Computed values

Calculations on pyrite-type plumbic oxide with SevenNet-l3i5 (machine-learned potential) yield an atomic volume of 13.5 Å³ per atom. Experimentally, PbO2 (P42/mnm) has a volume of 13.88 Å³/atom (diffraction).
With DFT (r2SCAN), we obtain for Ca1 O6 Pt1 Sr2 [P2_1/c, No. 14] (T/K = 300) an ω at 50% κph accumulation (100 nm grains) of 57 cm⁻¹ and an ω at 90% κph accumulation (100 nm grains) of 147 cm⁻¹.
Calculations on the tetragonal AlGaAs2(112) [zincblende (110)]/cubic sodium iodide (110) interface with r2SCAN+rVV10 with HSE06 band edges yield a ΔEv (AlGaAs2 relative to NaI) of 1.82 eV and a ΔEc (AlGaAs2 relative to NaI) of -0.90 eV.
With DFT (r2SCAN), we obtain for Sb1 Sc1 Ti1 [P4/nmm, No. 129] a B0 of 95 GPa.